Calculated properties

PET-OMAD-S (machine-learned potential) run on L10 CuPd in P4/mmm finished: average linear CTE at 300 K = 14.23 10⁻⁶/K, Grüneisen γ(300 K) = 2.368, Cp(300 K) = 48.78 J/(mol K), entropy at 298.15 K = 70.18 J/(mol K)
DFT-PBEsol run on ZrTi3C4 in Pm-3m finished: average linear CTE at 300 K = 6.019 10⁻⁶/K, Grüneisen γ(300 K) = 1.646, Cp(300 K) = 143.68 J/(mol K), entropy at 298.15 K = 109.12 J/(mol K)
DFT-PBEsol run on rock-salt RbI in Fm-3m finished: average linear CTE at 300 K = 42.02 10⁻⁶/K, Grüneisen γ(300 K) = 1.646, Cp(300 K) = 52.64 J/(mol K), entropy at 298.15 K = 118.28 J/(mol K) [observed: linear thermal expansion coefficient 39.7 10⁻⁶/K (NaCl structure, 298 K, X-ray camera), Grüneisen parameter 1.5 (expansion), heat capacity 51.6 J/(mol K) (283 K), standard entropy 118 J/(mol K) (cubic, 298 K)]
DFT (LDA) run on hcp Na (remark: doubtful) finished: average linear CTE at 300 K = 53.70 10⁻⁶/K, linear thermal expansion coefficient perpendicular to the c axis at 300 K = 42.74 10⁻⁶/K, linear expansion coefficient α∥c at 300 K = 75.60 10⁻⁶/K, Grüneisen γ(300 K) = 1.184, Cp(300 K) = 26.24 J/(mol K), entropy at 298.15 K = 47.20 J/(mol K) [observed: Na (Im-3m): linear thermal expansion coefficient 71 10⁻⁶/K (253 to 373 K), linear thermal expansion coefficient 69.6 10⁻⁶/K (300 K), linear thermal expansion coefficient 70 10⁻⁶/K (273 to 323 K), heat capacity 6.7 cal/(mol K) (298 K), standard entropy 51.21 J/(mol K) (298 K); Na (bcc, Im-3m): Grüneisen parameter 1.25]
DFT-PBEsol run on Zr3TiO8 in C222 finished: average linear CTE at 300 K = 1.254 10⁻⁶/K, Grüneisen γ(300 K) = 0.292, Cp(300 K) = 228.8 J/(mol K), entropy at 298.15 K = 226.3 J/(mol K)
PET-OMAD-S (machine-learned potential) run on rock-salt TaC in Fm-3m finished: average linear CTE at 300 K = 6.412 10⁻⁶/K, Grüneisen γ(300 K) = 2.118, Cp(300 K) = 37.22 J/(mol K), entropy at 298.15 K = 47.30 J/(mol K) [observed: linear thermal expansion coefficient 6.3 10⁻⁶/K (mean), heat capacity 36.6 J/(mol K) (cubic), standard entropy 42.258 J/(mol K) (298 K)]
PET-OMAD-S (machine-learned potential) run on smithsonite (ZnCO3) in R-3c finished: average linear CTE at 300 K = 9.792 10⁻⁶/K, Grüneisen γ(300 K) = 1.282, Cp(300 K) = 80.00 J/(mol K), entropy at 298.15 K = 81.50 J/(mol K) [observed: linear thermal expansion coefficient 9.07 10⁻⁶/K (calcite type, in the basal plane, 298 K), heat capacity 79.9 J/(mol K) (298.15 K), standard entropy 82.4 J/(mol K) (smithsonite, 298 K)]
DFT-PBEsol run on zinc-blende InSb finished: average linear CTE at 300 K = 5.376 10⁻⁶/K, Grüneisen γ(300 K) = 0.593, Cp(300 K) = 48.50 J/(mol K), entropy at 298.15 K = 88.84 J/(mol K) [observed: linear thermal expansion coefficient 5.37 10⁻⁶/K (295 K), Grüneisen parameter 0.56 (high-temperature value, thermal expansion), heat capacity 11.82 cal/(mol K) (298 K), standard entropy 86.2 J/(mol K) (zincblende, 298 K)]
DFT-PBEsol run on YHf2B6 in R-3m finished: average linear CTE at 300 K = 5.133 10⁻⁶/K, Grüneisen γ(300 K) = 1.340, Cp(300 K) = 150.39 J/(mol K), entropy at 298.15 K = 126.54 J/(mol K)
DFT-PBEsol run on zinc-blende GaP in F-43m finished: average linear CTE at 300 K = 4.932 10⁻⁶/K, Grüneisen γ(300 K) = 0.694, Cp(300 K) = 43.76 J/(mol K), entropy at 298.15 K = 52.42 J/(mol K) [observed: linear thermal expansion coefficient 5.3 10⁻⁶/K (cubic), Grüneisen parameter 0.76 (high-temperature value, thermal expansion), heat capacity 44.4 J/(mol K) (298 K), standard entropy 50.5 J/(mol K) (298.15 K, adiabatic calorimetry)]
DFT-PBEsol run on ScCo2Si2 in I4/mmm finished: average linear CTE at 300 K = 7.864 10⁻⁶/K, Grüneisen γ(300 K) = 1.502, Cp(300 K) = 108.70 J/(mol K), entropy at 298.15 K = 109.60 J/(mol K)
DFT-PBEsol run on CsCl-type ScAg finished: average linear CTE at 300 K = 13.42 10⁻⁶/K, Grüneisen γ(300 K) = 1.750, Cp(300 K) = 50.40 J/(mol K), entropy at 298.15 K = 84.06 J/(mol K)
DFT-PBEsol run on rock-salt SrO in Fm-3m finished: average linear CTE at 300 K = 12.86 10⁻⁶/K, Grüneisen γ(300 K) = 1.645, Cp(300 K) = 45.76 J/(mol K), entropy at 298.15 K = 54.72 J/(mol K) [observed: linear thermal expansion coefficient 13.72 10⁻⁶/K (rock salt, 293 to 593 K, X-ray diffraction), Grüneisen parameter 1.68 (rock-salt, thermodynamic, from thermal expansion, compressibility and specific heat), heat capacity 45.41 J/(mol K) (298.15 K), standard entropy 54.4 J/(mol K) (298 K)]
PET-OMAD-S (machine-learned potential) run on Ta3Au in Fm-3m finished: average linear CTE at 300 K = 8.628 10⁻⁶/K, Grüneisen γ(300 K) = 2.225, Cp(300 K) = 98.60 J/(mol K), entropy at 298.15 K = 167.20 J/(mol K)
PET-OMAD-S (machine-learned potential) run on Y4Sb3P in Pm-3m finished: average linear CTE at 300 K = 15.14 10⁻⁶/K, Grüneisen γ(300 K) = 2.043, Cp(300 K) = 196.96 J/(mol K), entropy at 298.15 K = 303.84 J/(mol K)
DFT-PBEsol run on half-Heusler ScPdSb finished: average linear CTE at 300 K = 9.560 10⁻⁶/K, Grüneisen γ(300 K) = 1.699, Cp(300 K) = 71.85 J/(mol K), entropy at 298.15 K = 100.77 J/(mol K)
DFT-PBEsol run on Ca4TeSe3 in Pm-3m finished: average linear CTE at 300 K = 15.74 10⁻⁶/K, Grüneisen γ(300 K) = 1.544, Cp(300 K) = 195.36 J/(mol K), entropy at 298.15 K = 294.96 J/(mol K)
DFT-PBEsol run on Be in P63/mmc finished: average linear CTE at 300 K = 9.976 10⁻⁶/K, Grüneisen γ(300 K) = 1.131, Cp(300 K) = 15.71 J/(mol K), entropy at 298.15 K = 8.786 J/(mol K) [observed: linear thermal expansion coefficient 11.6 10⁻⁶/K (α, hexagonal), Grüneisen parameter 1.17 (at normal volume (V/V0 = 1)), heat capacity 16.5 J/(mol K) (hcp, 303 K), standard entropy 2.28 cal/(mol K)]
PET-OMAD-S (machine-learned potential) run on rock-salt HfC in Fm-3m finished: average linear CTE at 300 K = 6.648 10⁻⁶/K, Grüneisen γ(300 K) = 1.744, Cp(300 K) = 38.72 J/(mol K), entropy at 298.15 K = 41.56 J/(mol K) [observed: linear thermal expansion coefficient 6.6 10⁻⁶/K (mean), heat capacity 34.2 J/(mol K) (293 K), standard entropy 39.5 J/(mol K) (cubic, 298 K)]
PET-OMAD-S (machine-learned potential) run on rock-salt MgSe finished: average linear CTE at 300 K = 19.73 10⁻⁶/K, Grüneisen γ(300 K) = 1.929, Cp(300 K) = 48.76 J/(mol K), entropy at 298.15 K = 67.26 J/(mol K) [observed: heat capacity 47.98 J/(mol K) (rock salt, 298 K), standard entropy 62.76 J/(mol K) (rock salt, 298 K)]
DFT-PBEsol run on rock-salt LiBr, at 10 GPa finished: average linear CTE at 300 K = 16.32 10⁻⁶/K, Grüneisen γ(300 K) = 1.461, Cp(300 K) = 45.24 J/(mol K), entropy at 298.15 K = 55.88 J/(mol K) [observed: LiBr (Fm-3m) at ambient pressure: heat capacity 11.69 cal/(mol K) (298 K), standard entropy 74.3 J/(mol K) (298 K); LiBr (rock salt, Fm-3m) at ambient pressure: Grüneisen parameter 1.82 (295 K); LiBr (rock-salt, Fm-3m) at ambient pressure: linear thermal expansion coefficient 49 10⁻⁶/K]
PET-OMAD-S (machine-learned potential) run on InBN2 in P-4m2 finished: average linear CTE at 300 K = 5.521 10⁻⁶/K, Grüneisen γ(300 K) = 1.306, Cp(300 K) = 64.72 J/(mol K), entropy at 298.15 K = 54.76 J/(mol K)
PET-OMAD-S (machine-learned potential) run on half-Heusler ScNiSb in F-43m finished: average linear CTE at 300 K = 10.76 10⁻⁶/K, Grüneisen γ(300 K) = 1.639, Cp(300 K) = 71.07 J/(mol K), entropy at 298.15 K = 92.31 J/(mol K)
DFT (LDA) run on HfTiH4 in P4/mmm finished: average linear CTE at 300 K = 5.208 10⁻⁶/K, Grüneisen γ(300 K) = 1.200, Cp(300 K) = 56.904 J/(mol K), entropy at 298.15 K = 66.96 J/(mol K)